Computed values

compound & symmetry & method & result & experimental value \\
\hline
K2NiF4-type Cs2CdCl4 & - & HSE06 & calculated direct gap Eg^dir 5.05 eV; calculated E_gap with SO coupling 4.53 eV & Cs2CdCl4 (Ruddlesden-Popper n=1, I4/mmm): optical gap 4.91 eV (nanostructure, 11 nm, diffuse reflectance UV-vis) \\
C10H8BrN3O2 & P-1 & r2SCAN+rVV10 & conduction-band effective mass 8.90 m_0 & - \\
FeRuPtGa & F-43m & r2SCAN & absorption cross section per unit volume of a small sphere in water from 400 to 700 nm 9.9 μm²/μm³; absorption cross section per unit volume of a small sphere in water from 700 to 1350 nm 4.4 μm²/μm³ & - \\
G-phase Zr6Co7Al16 & - & r2SCAN & Co–Al nearest-neighbor distance 2.45 Å; Zr–Al nearest-neighbor distance 2.86 Å & - \\